Computed values

In the lab, NbSiAs (P4/nmm) at ambient pressure shows a resistivity of 410 μΩ cm (300 K). Calculations on NbSiAs [P4/nmm] (at 4 GPa) with DFT (PBEsol) yield a phonon-induced electrical resistivity parallel to the basal plane at room temperature of 31.20 uOhm cm, a phonon-limited electrical resistivity ρ_c at room temperature of 37.98 uOhm cm, an electron-phonon coupling constant λ of 0.160 and a 300 K electron mean free path of 15.40 nm.

As measured, unstrained Au (Fm-3m) has a resistivity of 2.2 μΩ cm (bulk value), a resistivity of 2.4 μΩ cm (300 K) and an electron–phonon coupling constant of 0.13 (femtosecond pump-probe reflectivity). With DFT (PBEsol), we obtain for gold (-2% biaxial strain in the (001) plane) a phonon-induced electrical resistivity parallel to the basal plane at room temperature of 2.283 uOhm cm, a phonon-limited electrical resistivity ρ_c at room temperature of 2.355 uOhm cm, an electron-phonon coupling constant λ of 0.162 and a 300 K electron mean free path of 37.50 nm.

In the lab, V2AlC (P63/mmc) shows a resistivity of 80 μΩ cm (polycrystal, 295 K, four-probe). With DFT (PBEsol), we obtain for 211 MAX phase vanadium aluminium carbide a phonon-induced electrical resistivity parallel to the basal plane at room temperature of 12.56 uOhm cm, a phonon-limited electrical resistivity ρ_c at room temperature of 49.04 uOhm cm, an electron-phonon coupling constant λ of 0.266 and a 300 K electron mean free path of 7.965 nm.

Calculations on AgCuRu [P3m1] with DFT (PBEsol) (remark: doubtful) yield a phonon-induced electrical resistivity parallel to the basal plane at room temperature of 19.63 uOhm cm, a phonon-limited electrical resistivity ρ_c at room temperature of 26.64 uOhm cm, an electron-phonon coupling constant λ of 0.661 and a 300 K electron mean free path of 4.351 nm.

As measured, unstrained HfB2 (P6/mmm) has a resistivity of 10 μΩ cm. With DFT (PBEsol), we obtain for AlB2-type HfB2 [P6/mmm] (-2.4% uniaxial strain along [0001]) a phonon-induced electrical resistivity parallel to the basal plane at room temperature of 4.306 uOhm cm, an electron-phonon coupling constant λ of 0.122 and a 300 K electron mean free path of 50.48 nm.

With DFT (PBEsol), we obtain for niobium trialuminide [I4/mmm, #139] (on the lattice of CuAl3) (remark: doubtful) a phonon-induced electrical resistivity parallel to the basal plane at room temperature of 25.21 uOhm cm, a phonon-limited electrical resistivity ρ_c at room temperature of 24.07 uOhm cm, an electron-phonon coupling constant λ of 0.075 and a 300 K electron mean free path of 40.95 nm.

Experimentally, Mg (P63/mmc) has a resistivity of 4.53 μΩ cm (hcp, single crystal, in the basal plane), a resistivity of 3.78 μΩ cm (single crystal, along c, 293 K) and an electron–phonon coupling constant of 0.28 (point-contact (transport-like) lambda, free-electron model, point-contact spectroscopy). Calculations on alpha-magnesium metal with r2SCAN meta-GGA yield a phonon-induced electrical resistivity parallel to the basal plane at room temperature of 4.397 uOhm cm, a phonon-limited electrical resistivity ρ_c at room temperature of 3.712 uOhm cm, an electron-phonon coupling constant λ of 0.230 and a 300 K electron mean free path of 26.93 nm.

Experimentally, unstrained AuIn2 (Fm-3m) has a resistivity of 6.3 μΩ cm (273 K). Calculations on AuIn2 [Fm-3m] (-2% biaxial strain in the (001) plane) with DFT (PBEsol) yield a phonon-induced electrical resistivity parallel to the basal plane at room temperature of 7.412 uOhm cm, a phonon-limited electrical resistivity ρ_c at room temperature of 6.765 uOhm cm, an electron-phonon coupling constant λ of 0.380 and a 300 K electron mean free path of 16.35 nm.